DFT results

## Ni5Co in P4/mmm
mBEEF results
remark: doubtful: it includes the strain energy of another functional's geometry
energy of formation: -0.01 eV/atom

## GaCl3 in C2/m
SCAN results
energy of formation: -1.29 eV/atom
experiment: formation enthalpy = -525 kJ/mol (298 K, thermochemical tables)